{"formula": "Na5FeS4", "sg": "#11", "xc": "r2SCAN", "highest magnetic moment on any atom [μB]": 3.67, "net magnetization [T]": 0.00, "ferromagnetic stabilization energy relative to the lowest competing magnetic order [meV per magnetic atom]": -23}
{"formula": "ordered In0.5Ga0.5Se", "sg": "#160", "case": "2D slab, 2 layers", "xc": "r²SCAN+D3(BJ)", "cleavage energy Ecl [J m⁻²]": 0.27}
{"formula": "Li2CuNbSe4", "sg": "#111", "xc": "HSE06", "theoretical smallest valence-to-conduction band separation at the same k-point [eV]": 2.91}
{"formula": "B2 PdBe", "case": "(1 0 1)-oriented surface", "xc": "PBE", "γ_surf [J m⁻²]": 1.63}
{"formula": "CsAgPtTe2", "sg": "#10", "xc": "r2SCAN", "heat of formation [eV per atom]": -0.57}
{"formula": "BaMoAsPO8", "sg": "Cm", "xc": "MS2", "largest atomic spin magnetic moment [μB]": 1.724}
{"formula": "Ag2MnF6", "sg": "P42/mnm", "xc": "PBE", "theoretical smallest valence-to-conduction band separation at the same k-point [eV]": 1.50}
{"formula": "NaBa2OsO6", "sg": "#225", "measured": "volume 14.23 Å³/atom (diffraction)", "xc": "r2SCAN", "cell volume per atom [Å³ per atom]": 14.2}